Within HSE, C12H13NO3RuSi (space group P-1, no. 2) is found to have a calculated minimum direct band gap of 3.56 eV and a calculated electronic band gap E_g with SOC included of 3.53 eV.
Within r²SCAN, Nb5Ge3 (space group I4/mcm, no. 140) is found to have an average linear coefficient of thermal expansion (CTE) at 100 K of 4.9 10⁻⁶/K, an average linear coefficient of thermal expansion (CTE) at 200 K of 7.1 10⁻⁶/K, an average linear coefficient of thermal expansion (CTE) at room temperature of 7.7 10⁻⁶/K, an average linear coefficient of thermal expansion (CTE) at 400 K of 8.0 10⁻⁶/K, an average linear coefficient of thermal expansion (CTE) at 500 K of 8.1 10⁻⁶/K and an average linear coefficient of thermal expansion (CTE) at 700 K of 8.2 10⁻⁶/K.
AlSiAsSe (space group P3m1, no. 156) was studied in r²SCAN+rVV10, where its root-mean-square displacement of selenium along the c axis at 298 K equals 0.129 Å and its r.m.s. amplitude of thermal vibration of Se transverse to the c-axis at T = 298 K equals 0.094 Å.
SnZnCa (space group P63/mmc, no. 194) was studied in r²SCAN + spin-orbit coupling (remark: The undoped crystal's own electrons and holes change the coefficient by 10 μV/K or more up to 10²⁰ per cm³ at 300 K, up to 10²⁰ at 600 K and up to 10²⁰ at 900 K, and the second set's often at heavier doping and lower temperature too. Those values, of which some even have their sign reversed, hang on the overlap, and on giving electrons and holes the same relaxation time. r2SCAN can close a real gap. HSE06 gives these bands no gap), where its intrinsic conductivity normalised by the relaxation time τ at room temperature equals 47 ×10¹⁸ per Ω m s, its intrinsic conductivity normalised by the relaxation time τ at 600 K equals 49 ×10¹⁸ per Ω m s and its intrinsic conductivity normalised by the relaxation time τ at 900 K equals 53 ×10¹⁸ per Ω m s.
Within r²SCAN+rVV10, NpTl3Sb3Se8 (space group R-3m, no. 166) is found to have an energy above the convex hull of 32 meV per atom, a cohesive energy of 3.41 eV per atom, a ρ_calc of 6.84 g/cm3 and an E_form (SOC) of -0.587 eV per atom.
Experimentally, RuSb2 (Pnnm) has a Debye temperature of 359 K (single crystal, calorimetric, specific heat). marcasite-type RuSb2 (space group Pnnm, no. 58) was studied in optB88-vdW, where its sound velocity, longitudinal equals 4.99 km/s, its shear sound velocity equals 2.97 km/s and its θ_D equals 346 K.
CdHf5 (space group P4/mmm, no. 123) (ε_[100] = +1%, uniaxial) was studied in TM, where its calculated band gap equals 0.00 eV.
LaRe2Si2 (space group Imma) was studied in r²SCAN, where its imaginary dielectric function ε_2 (interband only) at 0.5 eV equals 28, its imaginary dielectric function ε_2 (interband only) at 0.75 eV equals 19, its imaginary dielectric function ε_2 (interband only) at 1 eV equals 25, its imaginary dielectric function ε_2 (interband only) at 1.25 eV equals 19, its imaginary dielectric function ε_2 (interband only) at 1.5 eV equals 16 and its imaginary dielectric function ε_2 (interband only) at 2 eV equals 19.
Within r²SCAN+U, A-site-ordered perovskite Ru4Cu3PrO12 is found to have a formation energy of -1.44 eV per atom.
Within r²SCAN, Sr2RhPd4Sb3 (space group P-4m2) is found to have a density of electronic states at ε_F of 0.70 per eV per atom.
Measurements on NbO (Pm-3m) at ambient pressure find a band gap of 0 eV (a metal, no gap). Within HSE, NbO (space group Pm-3m, no. 221) (at 10 gigapascals) is found to have a calculated band gap of 0.00 eV.
A sulfur vacancy defect in BaS3 (space group P21212, no. 18) (Wyckoff 4c, x = 0.19, y = 0.21, z = 0.59, in the chemical potential limit that most favors the defect) was studied in r²SCAN+rVV10 with HSE06 band edges (remark: The perfect crystal gains by a distortion that a defect or a carrier set off in another calculation, so it is probably unstable at 0 K, and these numbers are for the undistorted form), where its formation energy with the Fermi level at midgap equals 0.66 eV.
Within r²SCAN+rVV10, C14H30CuN8O2S2 (space group P-1, no. 2) is found to have an energy above the convex hull of 180 meV per atom, a cohesive energy of 4.25 eV per atom and a ρ_calc of 1.59 g/cm3.
Within r²SCAN, Mo2BiRbO8 (space group P21/c, no. 14) is found to have a 4p-projected electron count per Rb site in the occupied bands of 6.0, a DOS-weighted average of E − E_VBM over occupied Rb 4p states of -8.28 eV, a 6s-projected electron count per Bi site in the occupied bands of 1.8, a DOS-weighted average of E − E_VBM over occupied Bi 6s states of -7.87 eV, a 6p-projected electron count per Bi site in the occupied bands of 1.1 and a DOS-weighted average of E − E_VBM over occupied Bi 6p states of -4.02 eV.
Within TM, Nb2Ta4W (space group Cm, no. 8) (remark: doubtful: it includes the strain energy of another functional's geometry) is found to have a ΔE_mix vs. C2/m WNb6 and C2/m WTa6 of -2.203 meV per atom.
SrPS4 (space group P-1) was studied in r²SCAN+rVV10, where its effective electron mass at 17° to the a* axis equals 1.9 mₑ, its conduction-band effective mass at 16° from the normal to the (001) plane equals 2.1 mₑ and its effective electron mass along a direction 12° from [010] equals 6.4 mₑ.
PbMgBa (space group P4/nmm, no. 129) was studied in HISS, where its calculated band gap equals 0.00 eV.
Within mBEEF, A15 Nb3Si (space group Pm-3n, no. 223) (biaxial ε_∥ = +1%, (001) plane) is found to have a DOS near E_F (about ±0.2 eV) of 1.267 states/eV per atom, a strain-induced change in total energy of 3.125 meV per atom and a ⟨σ_∥⟩ (tension positive) of 3.330 GPa.
Within r²SCAN with HSE06 band edges, interstitial hydrogen in AgPO3 (space group P21/c, no. 14) (at the chemical potential limit most favorable to the defect) is found to have a formation energy (charge +1, Fermi level at VBM) of -0.88 eV and a formation energy (charge -1, Fermi level at VBM) of 4.49 eV.
TiHf2S2Se4 (space group P-3m1, no. 164) was studied in r²SCAN+D3(BJ), where its formation energy equals -1.52 eV per atom.
Ga2In3Co2Hf4 (space group P2/m, no. 10) was studied in r²SCAN, where its average volume of hafnium atoms by Bader partitioning equals 15.2 Å³, its average volume of cobalt atoms by Bader partitioning equals 16.2 Å³, its average volume of indium atoms by Bader partitioning equals 23.8 Å³ and its average volume of gallium atoms by Bader partitioning equals 20.1 Å³.
Within GGA-PBEsol, Al5P3Sb2 (space group R3m) (-3% biaxial strain in the (10-10) plane) (remark: without LO-TO splitting) is found to have a highest Γ-point phonon frequency of 451 cm-1.
P-type transport in Hf2MgO5 (space group Cmcm, no. 63) was studied in HSE06 + spin-orbit coupling, where its Seebeck coefficient S at T = 600 K and doping concentration 1e+18 cm⁻³ equals 715 μV/K, its Seebeck coefficient S at T = 600 K and doping concentration 1e+19 cm⁻³ equals 516 μV/K, its Seebeck coefficient S at T = 600 K and doping concentration 1e+20 cm⁻³ equals 320 μV/K and its Seebeck coefficient S at T = 600 K and doping concentration 1e+21 cm⁻³ equals 142 μV/K.
Within r²SCAN, CaCoNp2N4 (space group Cmcm) is found to have a calculated width of the forbidden gap in the insulating spin sub-band of 1.97 eV.
Within r²SCAN, MnPbTl2O6 (space group R3, no. 146) is found to have an average volume per atom of 13.7 Å3/atom.
InBa5 (space group P4/mmm, no. 123) (biaxial ε_∥ = +1.2%, (100) plane) was studied in MACE-MPA-0 (machine-learned potential) (remark: without LO-TO splitting), where its highest Γ-point phonon frequency equals 83 cm-1.
Li2ThP2 (space group P-3m1) was studied in HSE, where its calculated minimum direct band gap equals 1.95 eV and its calculated electronic band gap E_g with SOC included equals 1.64 eV.
Within HSE, the (110) surface of CsOH·2H2O (space group Pca21) (ending in 2 H (out of OH2) over OH3 (out of O2H4), half a plane of H, OH (out of O2H4), O (out of OH2) and OH, from the bulk band edges) is found to have a surface EA of 0.08 eV.
ZrHfS (space group P3m1, no. 156) was studied in r²SCAN, where its imaginary dielectric function ε_2 (interband only) at 3 eV equals 15 and its imaginary dielectric function ε_2 (interband only) at 5 eV equals 8.1.
Within MACE-MPA-0 (machine-learned potential), Cu3Fe2 (space group I4/mmm, no. 139) is found to have a lowest zone-center optical phonon frequency (negative if imaginary) of 98.30 cm-1.
Within r²SCAN+rVV10, 1L-phosphorene in contact with Ca2N (remark: the sheet didn't stay whole) is found to have a work per unit area to rigidly separate the interface of 1.921 J/m², an interface distance d of 2.639 Å, a contact work function of 3.591 eV and a ΔE_vac on adding the sheet of 0.683 eV.
CaBi2O6 (space group P321) was studied in HSE, where its calculated minimum direct band gap equals 1.99 eV.